Computed values

Within HSE06, ZrBaO3 [R-3] is found to have a calculated band gap Eg of 5.88 eV. When ZrBaO3 (cubic perovskite, Pm-3m) is measured, the band gap is 5.3 eV.
Ge2SiC [R3m] was studied in HSE06, where its calculated band gap Eg equals 0.00 eV.
Within GAM, Zr2Se5S [Pm] is found to have a calculated band gap Eg of 0.48 eV.
Within HSE06 with spin-orbit coupling, AgRb2As [Cmcm] is found to have a calculated band gap Eg of 1.70 eV.
BaSrCu3CmO7 [Pmm2] was studied in r2SCAN+U, where its calculated band gap Eg equals 0.00 eV.
Within HSE06, MgAg2GeO4 [Pmn21] is found to have a calculated band gap Eg of 2.16 eV.
Within r2SCAN, ThLi3KO4 [Pnma] is found to have a calculated band gap Eg of 3.70 eV.
Within HSE06, K2GeSe3 [P-1] is found to have a calculated band gap Eg of 2.67 eV.
Be4Mn4Nb3Sc [Pmm2] was studied in r2SCAN, where its calculated band gap Eg equals 0.00 eV.
RbSO2F [P21/m] was studied in HSE06, where its calculated band gap Eg equals 5.80 eV.
Mo3Ta [Immm] was studied in r2SCAN+D3(BJ)-ATM, where its calculated band gap Eg equals 0.00 eV.
Within HSE06, Ni3CoSrO8 [R-3m] is found to have a calculated band gap Eg of 0.00 eV.
Within HSE06, C11H13ON4Cl [P1] is found to have a calculated band gap Eg of 4.13 eV.
Within HSE06, Bi2LaO3Cl3 [P4/nmm] is found to have a calculated band gap Eg of 3.36 eV.
Within HSE06, LiC5H3O2N4·2H2O [P1] is found to have a calculated band gap Eg of 4.29 eV.
Within HSE06, La2TaNbSe8 [C2] (on the lattice of Lu2TaNbSe8) is found to have a calculated band gap Eg of 0.50 eV.
Within r2SCAN, InNi2Ba6 [Immm] is found to have a calculated band gap Eg of 0.00 eV.
In4AgNi [P4/nbm] (1/1 superlattice) was studied in WC, where its calculated band gap Eg equals 0.00 eV.
MoO3 [Pbcn] was studied in HSE06, where its calculated band gap Eg equals 2.69 eV. When MoO3 (orthorhombic layered, Pnma) is measured, the band gap is 3.0 eV.
Sr2BiIrO6 [R-3] was studied in HSE06, where its calculated band gap Eg equals 1.27 eV.
Within HSE06, K3NpO4(OH)2·2H2O [P21/c] is found to have a calculated band gap Eg of 3.71 eV.
Within optB88-vdW, Al8P3As4Sb [Pm] is found to have a calculated band gap Eg of 1.00 eV.
HgNdCsSe3 [Cmcm] was studied in HSE06 (remark: 4f levels left out), where its calculated band gap Eg equals 2.26 eV.
The (100) facet of In2AgAu6 [P42/mnm] (film thickness 13.3 Å) was studied in HSE06, where its calculated band gap Eg equals 0.00 eV.